formula; symmetry; case; functional; remark; result; measured
Cs₂HgO₂(001) [I4/mmm]/CuGaS₂(110) [I4̄2d] interface, fit 2; -; -; r2SCAN+rVV10 with HSE06 band edges; -; "valence offset (film less substrate) 1.45 eV; conduction offset (film less substrate) 2.67 eV"; -
AgAu2Ge2Si3P6; I-42m; (211) surface; r²SCAN; may be polar; surface energy 0.95 J/m²; -
UCo2Ge2; I4/mmm; +1.6% biaxial strain in the (001) plane; LDA; -; volume 15.0 Å³ per atom; unstrained UCo2Ge2 (I4/mmm): volume = 15.81 Å³/atom (diffraction)
magnesium tantalum oxide (Mg₃TaO₅); P2₁/m; -; r²SCAN; -; "density 5.99 g/cm³; energy above competing phases 146 meV/atom; cohesive energy 5.88 eV/atom"; -